Calculated properties

1. sylvanite AuAgTe4: RPBE (remark: the same as without the splitting, since it is a metal in RPBE) highest vibrational frequency at Γ including longitudinal-transverse optical splitting 160 cm-1
2. LiTa3O8 (110) on AlInAs2 (100) [zincblende (110)], coincidence cell 2: r²SCAN+rVV10 with HSE06 band edges band offset VBM(LiTa3O8) − VBM(AlInAs2) -3.44 eV, band offset CBM(LiTa3O8) − CBM(AlInAs2) 0.0656 eV
3. C22H14Cl2F4N6O2Zn in C2: r²SCAN+rVV10 distance between the nearest nitrogen and hydrogen atoms 1.02 Å, distance between the nearest carbon and hydrogen atoms 1.08 Å, distance between the nearest carbon and oxygen atoms 1.22 Å, distance between the nearest carbon and nitrogen atoms 1.32 Å, distance between the nearest carbon and fluorine atoms 1.35 Å, distance between the nearest zinc and nitrogen atoms 2.05 Å
4. RhHoSr3O6 in R-3c, at 300 K: r²SCAN frequency at 50% cumulative lattice thermal conductivity for 100 nm grains 81 cm-1, frequency at 90% cumulative lattice thermal conductivity for 100 nm grains 198 cm-1
5. MnTeSe4 in C2/m: r²SCAN+rVV10 C44 31.1 GPa, C55 10.5 GPa, C66 6.7 GPa, C15 -0.3 GPa, C25 -1.1 GPa, C35 -10.0 GPa
6. La2N2S in C2/c: AMSET without the carriers' screening of phonons (r²SCAN's bands fitted to HSE06's, with spin-orbit coupling) μ_p at 600 K from AMSET 9 cm²/Vs, peak thermoelectric power factor (PF) for holes calculated with AMSET at 600 K 13.3 μW/(cm K²), S (AMSET, p = 10¹⁹ cm⁻³, T = 600 K) 456 uV/K, peak p-type ZT at 600 K with an assumed lattice thermal conductivity 0.51, hole drift mobility along the second-best axis at T = 600 K from AMSET 4 cm²/Vs, polar optical phonon scattering rate of holes in the pure crystal at 600 K 260.9 per ps
7. HgMgLiF6 in C2/c: r²SCAN AFM ordering temperature (T_N) 35 K, MFA critical temperature T_c 47 K, Curie–Weiss θ -2.2 K, energy width of the spin-wave spectrum 36 meV, largest spin-wave velocity 13 km/s, magnon velocity (minimum) 8.6 km/s
8. TaFe2Te3 in P21/m: r²SCAN+rVV10 bulk modulus K 33 GPa
9. Fe2Mg3Y4 in P2/m: r²SCAN E_f 0.00 eV atom⁻¹
10. Cd3AsClI2 in Pm: r²SCAN directionally averaged hole effective mass (harmonic mean) 0.298 m0
11. Lu3As2Se in Immm, (105) face: r²SCAN surface energy γ 0.92 J m⁻²
12. KH3S2O8 in P21/c: r²SCAN C11 24.9 GPa, C12 11.7 GPa, C13 9.2 GPa, C22 30.8 GPa, C23 12.5 GPa, C33 27.2 GPa
13. spinel Ga2ZnO4 in Fd-3m, point defect F_O: r²SCAN with HSE06 band edges (remark: further charges may be stable) charge-state transition level (+/0) referenced to the VBM 4.37 eV, charge-state transition level (+/0) under the CBM 0.03 eV
14. Na3AgGaVO4 in R3m, wavelength: 633, thickness: 10: r²SCAN minimum plasma frequency over polarization directions 0.00 eV, ratio of the second-largest to the largest principal plasma energy 0.93, spectral width of the transparent region above the lowest plasmon frequency 0.68 eV, reflectivity at 633 nm 56 %, Q_LSP (−ε′/ε″) at 633 nm 0.00, perceptual lightness L* 70
15. Ti (0001)/K2O (111): r²SCAN+rVV10 smallest cross-interface atomic separation 3.57 Å, interface dipole 2.59 eV
16. SrBa2Te3 in P-3m1, electrons as charge carriers: r²SCAN with spin–orbit coupling peak τ-scaled power factor σS²/τ at 300 K 10 ×10¹⁰ W/(m K² s), peak τ-scaled power factor σS²/τ at 600 K 28 ×10¹⁰ W/(m K² s), peak τ-scaled power factor σS²/τ at 900 K 48 ×10¹⁰ W/(m K² s)
17. GaFeF6 in R-3: r²SCAN+U principal EFG component V_zz at the F site 12.8 ×10²¹ V/m², asymmetry parameter η of the F EFG tensor 0.21
18. K3Os(SO2)(CN)4·H2O in P-1, (100) face, outermost layer a half-occupied layer of K, subsurface H: r²SCAN+rVV10 surface energy γ 0.34 J m⁻²
19. Nb2Zr3Ge3 in P63/mcm, (10-12) face: r²SCAN electron work function 3.96 eV
20. RbLi2ScBr6 in R-3: r²SCAN+rVV10 first-order pressure coefficient of the electronic gap -11.7 meV/GPa, calculated band gap volume deformation potential 0.17 eV, calculated dE_g^dir/d ln V -0.06 eV, modulus of hydrostatic compression 14.8 GPa
21. Ag2GaAlS4 in I-4, Ga on Ag's site, site 2a at 0 0 0: r²SCAN with HSE06 band edges (remark: further charges may be stable) ZPL position for hole capture by a center of charge +1 1.43 eV, relaxation energy for hole capture in charge state +1 0.71 eV, average vibrational quantum for hole capture by a center of charge +1 30 meV, lower limit of the Huang-Rhys parameter for hole capture at q = +1 23.4, classical barrier height E_b for nonradiative h⁺ capture at q = +1 0.18 eV, PL band maximum ħω_max for radiative capture of a VBM hole in charge state +1 0.72 eV
22. rock salt ZrC in Fm-3m, +3% biaxial strain in the (110) plane, other dimensions held: r²SCAN softest optical mode frequency at q = 0 (negative if unstable) 325.8 cm-1
23. YAlO3 in Pnma, +1.2% uniaxial strain along [100]: r²SCAN+D3(BJ) softest optical mode frequency at q = 0 (negative if unstable) 133.4 cm-1, orientationally averaged electronic relative permittivity ε_r,∞ 3.837, directionally averaged long-wavelength refractive index 1.959 [measured: unstrained YAlO3 (orthorhombic distorted perovskite (Pbnm), Pnma): electronic permittivity = 3.677 (single crystal, along a, 300 K, spectroscopic ellipsometry); unstrained YAlO3 (orthorhombic, Pnma): refractive index = 1.938 (single crystal, at 589 nm, birefringent)]
24. FeMnV6 in P4/mmm: r²SCAN E_f -0.07 eV atom⁻¹
25. InSiTe3 in R-3, light: sun, lifetime: 1, gap: HSE06, bands: semilocal: a photovoltaic cell's simulation (drift-diffusion, with HSE06's gap and AMSET on r²SCAN's bands) solar cell efficiency 10.2 %, PV cell open circuit voltage under solar irradiation 0.49 V, J_sc/P_in under sunlight 294 mA/W, solar cell fill factor in sunlight 71 %
26. TlC6OF5 in P-1, p-type carriers: r²SCAN with spin–orbit coupling (remark: The holes are so heavy that they may hop rather than move in bands, which the calculation assumes) absolute Seebeck coefficient S(T = 900 K) at doping level N = 1e+18 cm⁻³ 776 uV/K, absolute Seebeck coefficient S(T = 900 K) at doping level N = 1e+19 cm⁻³ 577 uV/K, absolute Seebeck coefficient S(T = 900 K) at doping level N = 1e+20 cm⁻³ 379 uV/K, absolute Seebeck coefficient S(T = 900 K) at doping level N = 1e+21 cm⁻³ 179 uV/K
27. AlCu2Pt in P4/mmm: EAM (force field) (remark: doubtful: it relaxed to a cell whose proportions differ from the given one's by over 8%) elastic modulus C44 62.22 GPa, Hill-averaged Poisson ratio 0.369, isotropic aggregate V_P 3.982 km/s, S-wave velocity of the polycrystalline material 1.814 km/s, Debye temperature from elastic constants 257.8 K
28. Rb2CsF3 in Immm: r²SCAN average Bader volume of Cs 35.1 Å^3, average Bader volume of Rb 26.8 Å^3, average Bader volume of F 18.3 Å^3
29. Al2Mn3Ge in Cmmm: r²SCAN absolute value of the nuclear quadrupole coupling constant of germanium 14.1 MHz, highest Ge NQR frequency 2.33 MHz
30. GaCuNaF6 in C2/c: r²SCAN+U calculated VBM–CBM gap 2.83 eV
31. CoLiRb2O4 in Fddd: HSE06 calculated VBM–CBM gap 2.38 eV
32. AuCeCsTe3 in Cmcm: r²SCAN+rVV10 energy above the hull (EAH) 1 meV per atom, cohesive energy per atom 3.89 eV atom⁻¹, mass density 6.68 g cm⁻³, SOC-corrected formation energy -1.153 eV atom⁻¹